First-principles data

With WC, we obtain for LaY₂Al₉ (R3̄m) an electronic DOS in a window of about ±0.4 eV centered on the Fermi energy of 0.504 states/eV per atom.
With r2SCAN+rVV10, we obtain for Pm-3m VTc(100) on P42/mnm TiO2(100) (remark: this method failed a lab check: work of separation) an ideal work of separation of 2.74 J/m².
Calculations on MgCoGa5 (P4/mmm) with DFT (r2SCAN) yield an absorptive part of the interband relative permittivity at 3 eV of 25 and an absorptive part of the interband relative permittivity at 5 eV of 6.0.
Calculations on KRhTe2 (P-3m1) with r2SCAN + SOC yield a spin-splitting energy ΔE (VB) of 0.00 meV, a valence-band spin-splitting constant of 0.00 eV Å, a SOC-induced conduction-band spin splitting of 0.00 meV and a spin-splitting coefficient α for conduction electrons of 0.00 eV Å.
With r2SCAN + SOC, we obtain for Ac₃Al₂CrO₉ (P3̄m1) a Cr orbital moment for magnetization along the a axis of -0.022 Bohr magnetons.
Calculations on Y₄Sb₃S (Cmmm) with r2SCAN+rVV10 yield a D(EF) of 0.24 per eV per atom.
With r2SCAN+rVV10, we obtain for C₁₆H₁₀Br₂O₃ (P1̄) an E_hull of 283 meV/atom, a cohesive energy (E_coh) of 5.22 eV/atom and a density ρ of 1.87 g/cm3.
Calculations on Zr2AuC (Cmcm) with DFT (r2SCAN) yield a volume of 16.6 Å^3/atom.
Calculations on Hf4Pd2In5 (P2/m) with DFT (r2SCAN) yield a PDOS(EF) of hafnium 5d orbitals per eV per atom of Hf of 0.86, a PDOS(EF) of palladium 4d orbitals per eV per atom of Pd of 0.24, a PDOS(EF) of indium 5s orbitals per eV per atom of In of 0.037 and a PDOS(EF) of indium 5p orbitals per eV per atom of In of 0.20.
With DFT (r2SCAN), we obtain for CuRuF6 (P-1) a rate of change of the band gap with pressure of -27.3 meV/GPa, a calculated hydrostatic deformation potential of the gap (dE_g/dlnV) of 0.78 eV, a calculated direct band gap deformation potential ∂Eg,dir/∂ln V of 0.47 eV, a d ln μ/d ln V of the magnetic moment μ of 0.02 and a bulk modulus B of 28.7 GPa.
Calculations on P-3m1 PtTe2(0001) on Fm-3m CdO(100) with r2SCAN+rVV10 (remark: this method failed a lab check: work of separation) yield an ideal work of separation of 0.61 J/m².
Calculations on Fe₂(SeO₃)₃·H₂O (P2₁/c) with r2SCAN+U yield a mean Bader basin volume V_Bader of Fe of 7.7 Å³, a mean Bader basin volume V_Bader of H of 2.3 Å³, a mean Bader basin volume V_Bader of Se of 16.5 Å³ and a mean Bader basin volume V_Bader of O of 15.1 Å³.
Calculations on Cu₂ZnIn₂Se₂S₃ (Cm) with hybrid DFT (HSE06) yield a calculated E_gap of 1.07 eV.
Calculations on Ca₂V₂O₇(101) [P1̄] covered by RbBr(110) [Fm3̄m], coincidence cell 2 with r2SCAN+rVV10 yield an ideal work of separation of 0.568 J/m², a minimum distance across the interface d_min of 2.69 Å and an interface dipole of 0.149 eV.
Calculations on CuAu₈Ga₂ (C2/m) with DFT (r2SCAN) yield a PDOS(EF) of copper 3d orbitals per eV per atom of Cu of 0.11, a PDOS(EF) of gold 5d orbitals per eV per atom of Au of 0.079, a PDOS(EF) of gallium 4s orbitals per eV per atom of Ga of 0.098 and a PDOS(EF) of gallium 4p orbitals per eV per atom of Ga of 0.40.
Calculations on Cu(OH)Cl (P21/c) with r2SCAN+rVV10 yield a shear elastic modulus of 21.9 GPa, a Young's modulus (Y) of 57.4 GPa, a lateral contraction ratio ν of 0.31, a density ρ of 3.84 g/cm3, a bulk modulus B of 50.1 GPa and a universal anisotropic index of 1.2. When it is measured, the bulk modulus is 49.2 GPa (monoclinic Phase-I, powder, 300 K, high-pressure synchrotron XRD). When Cu(OH)Cl (hexagonal) is measured, the density is 3.78 g/cm³.
With DFT (LDA), we obtain for TiRhAg₂ (I4/mmm) (under 4.5 GPa) a volume of 14.5 Å^3/atom.
Calculations on ZnAlInTiO6 (R3) with r2SCAN+D3(BJ) yield a volume of 10.4 Å^3/atom.
Calculations on Sc₅Bi₂As (Pnma) with DFT (r2SCAN) yield a bismuth electric field gradient (Vzz) of -12.8 ×10²¹ V/m², an EFG asymmetry parameter η at the Bi site of 0.73, a Bi quadrupolar coupling magnitude of 131 MHz, a maximum bismuth nuclear quadrupole resonance (NQR) frequency of 20.9 MHz, an arsenic electric field gradient (Vzz) of 4.04 ×10²¹ V/m² and an EFG asymmetry parameter η at the As site of 0.49.
Calculations on Tl₂PbBr₄ (C2/m) (-2.4% axial strain in the [100] direction) with PET-OMAD-S (machine-learned potential) yield a ΔE vs. the undeformed cell of 0.310 meV/atom and an axial stress under uniaxial loading (tensile positive) of -0.115 GPa.
With PET-OMAD-S (machine-learned potential), we obtain for TaNb2WC4 (R3m) a wavenumber of the lowest-lying optical phonon at the Brillouin zone centre (negative if imaginary) of 77.15 cm⁻¹.
With DFT (r2SCAN), we obtain for WRu3 (Imm2) a ρλ product along the least favorable axis of 8.11 ×10⁻¹⁶ Ω m².
Calculations on Rb₂NaVBr₆ (Fm3̄m) with r2SCAN+U+rVV10 yield an E_hull of 15 meV/atom and a density ρ of 3.91 g/cm3.
Calculations on PdGa12Al6 (R-3) with DFT (r2SCAN) yield a ρλ product along the least favorable axis of 17.0 ×10⁻¹⁶ Ω m².